{"formula": "ZnInAlS4", "sg": "I-4, No. 82", "xc": "HSE06 hybrid DFT", "calculated bandgap energy [eV]": 3.34}
{"formula": "Y3SbSe6", "sg": "Cmc2_1, No. 36", "xc": "r2SCAN+rVV10", "formation energy relative to the convex hull [meV atom⁻¹]": 71, "E_coh per atom [eV/atom]": 4.85, "calculated density [g/cm³]": 5.34, "SOC-corrected formation energy [eV/atom]": -1.642}
{"formula": "SrMg3In", "sg": "P21/m", "xc": "r2SCAN meta-GGA", "ρ × λ (worst axis) [×10⁻¹⁶ Ω m²]": 30.5}
{"formula": "Ag6Ge2O7", "sg": "P2_1, No. 4", "case": "-2% uniaxial deformation along [001]", "lab value": "Ag6Ge2O7 (P21): a = 5.371, b = 9.983, c = 16.225 Å (crystal structure determination, on the paper's own axes)", "xc": "HSE06 hybrid DFT", "a-axis lattice constant [Å]": 5.521, "unit-cell edge length b [Å]": 10.09, "c [Å]": 16.18, "calculated density [g/cm³]": 6.666, "average nearest-neighbour interatomic distance [Å]": 1.934, "shortest Ge–neighbor distance in the first coordination shell [Å]": 1.734}